DFT results

formula  symmetry  system  method  remark  result  experiment
HgZnSeTe  P3m1, no. 156  -  PBEsol0+SOC  doubtful: the cell isn't fully relaxed  calculated min. direct gap 0.475 eV  -
Ag₂MnWO₆  P3̄1c, no. 163  -  HSE06+D3  -  cell volume per atom 12.3 Å³/atom  -
boron monosulfide  Fmm2, no. 42  on the lattice of BSe  rVV10  -  calculated E_gap 1.63 eV  unstrained BS (rhombohedral layered r-BS, R-3m): band gap 3.1 eV (powder, 300 K, UV-visible absorption spectroscopy)
BeSnN2  I-42d  -  r2SCAN  -  cell volume per atom 11.0 Å³/atom  -
NiFe₂Ti₃(PO₄)₆  R3, no. 146  -  r2SCAN+U  the magnetic order is undecided  net spin moment 0.17 μB per atom  -
MgTa₂Ir₃Sb₃  Cc, no. 9  As_Sb center, site 4a at 0.27 0.42 0.75, in the growth that favours it most  r2SCAN with HSE06 band edges  -  defect formation energy ΔHD,q (q = 0, EF = EV) 0.30 eV  -
potassium hexafluoroiodate  R3̄, no. 148  -  r2SCAN  -  magnitude of CQ(I) 0.333 MHz; highest-frequency I NQR line 0.100 MHz; Vzz(F) 13.2 ×10²¹ V/m²; electric field gradient asymmetry η at the fluorine nucleus 0.10  -
NbNiAl  I4mm, no. 107  -  r2SCAN  -  abs. cross section per particle volume (small sphere in water, 400–700 nm) 11 μm²/μm³; abs. cross section per particle volume (small sphere in water, 700–1350 nm) 4.9 μm²/μm³  -
Ba₄Ir₃NbO₁₂  R3̄m, no. 166  -  r2SCAN  -  formation energy from the elements -2.25 eV/atom  -
La₂Br₅Cl  Pm, no. 6  -  r2SCAN+rVV10  -  Bader volume averaged over La sites 20.5 Å^3; Bader volume averaged over Br sites 33.0 Å^3; Bader volume averaged over Cl sites 27.8 Å^3  -
ScₓCr₁₋ₓN (x = 0.75)  Fm3̄m, no. 225  random-alloy phase  r2SCAN  -  average Sc–N nearest-neighbor distance 2.22 angstrom; average Cr–N nearest-neighbor distance 2.17 angstrom  -
Rh₆Pt  C2/m, no. 12  -0.8% uniaxial strain along [010]  PET-OMat-S (machine-learned potential)  -  energy relative to the unstrained structure 0.774 meV/atom; σ_uniaxial (tensile > 0) -2.187 GPa  -